First-principles data

Formula  Space group  Case  Method  Remark  Result  experiment
Ba2NdSbO6  No. 148  vacant Sb site (Va_Sb), under the most favorable growth conditions for the defect  r2SCAN with HSE06 band edges  further charges may be stable  defect formation energy at mid-gap 4.81 eV  -
Mg4PtCuGe2  No. 187  -  HSE06 hybrid DFT  -  lowest zone-centre optic mode frequency (negative when imaginary) 49.99 cm⁻¹  -
BiInS3  P21/m  -  r2SCAN+rVV10  -  formation energy per atom -0.59 eV per atom  -
C2H2N2O  No. 62  pressure: 2 GPa  HSE06+D3  -  lattice constant a 8.375 Å; length of lattice vector c 6.918 Å; D_calc 1.643 g/cm^3; average nearest-neighbor distance 1.117 Å; distance from carbon to the closest atom in its first coordination shell 1.149 Å; largest C–ligand distance in the first coordination shell 1.471 Å  C2H2N2O (Pnma): a = 8.519, b = 5.427, c = 7.235 Å (single crystal, 293 K, single-crystal X-ray diffraction, on the paper's own axes)
NaLiPtF6  No. 163  -  r2SCAN meta-GGA  -  volume per atom 12.2 Å3/atom  -
CuP10  P-1  O on P's site, site 2i at 0.25 0.91 0.55  HSE06 hybrid DFT  -  trap level E_t − E_v (+/-) 1.31 eV; trap depth E_c − E_t (+/-) 0.36 eV  -
Rb2CuMgCl5  No. 36  -  HSE06 hybrid DFT  -  computed smallest direct band-gap energy E_g,dir 3.88 eV; computed SOC-corrected band gap 3.83 eV  -
Sr2AuZn3Sn4  No. 115  -  r2SCAN meta-GGA  -  d_NN(Zn–Sn) 2.61 Å; d_NN(Au–Sn) 2.77 Å; d_NN(Sr–Sn) 3.52 Å  -
BaRuZn2Ga  No. 123  (001) slab, terminated by half a layer of BaGa over RuZn2  r2SCAN meta-GGA  -  E_vac − E_F 2.82 eV  -
Ba4TiSb4  No. 137  Nb-for-Ti substitution (Nb_Ti), under the most favorable growth conditions for the defect  r2SCAN+rVV10 with HSE06 band edges  further charges may be stable  formation energy at the VBM for charge state +1 0.29 eV; formation energy at the VBM for charge state 0 1.17 eV  -
Zr2Sn2S7Se  No. 6  free-standing 2D crystal, 2L  HSE06+D3  -  cleaving energy 0.23 J/m^2  -
NiGaTe2  No. 122  -  r2SCAN+rVV10  -  worst-axis ρ_0λ 25.2 ×10⁻¹⁶ Ω m²; transport spin polarization P_t 3 %  -
Cr5MnRh6  No. 65  (010) slab, 16.9 Å thick layer  r2SCAN meta-GGA  not the ground state  total magnetic moment per atom 1.24 μ_B/atom  -
Sr3Mg2Ga4  No. 12  -  r2SCAN meta-GGA  -  intraband plasma frequency 3.10 eV; rms Fermi velocity ⟨v_F²⟩^(1/2) 4.60 ×10⁵ m/s; figure of merit ρ_0λ 26.1 ×10⁻¹⁶ Ω m²; smallest intraband plasma frequency 2.35 eV; highest plasma frequency ω_p in any direction 3.46 eV; ρλ product along the best axis 20.2 ×10⁻¹⁶ Ω m²  -
NbMoHfTiO8  P2  -  DFT (PBEsol)  -  volume per atom 12.7 Å3/atom  -
CaLaON  No. 51  -  r2SCAN meta-GGA  -  effective mass of electrons 0.69 m_e  -